{"formula": "shortite Na₂Ca₂(CO₃)₃", "experiment": "optical gap = 6.05 eV (powder, UV cutoff edge in diffuse reflectance)", "xc": "HSE06 hybrid DFT", "computed band gap Eg [eV]": 6.7}
{"formula": "LuVF₆", "sg": "C2/m", "xc": "r²SCAN+U", "local magnetic moment on V [μB]": 1.55}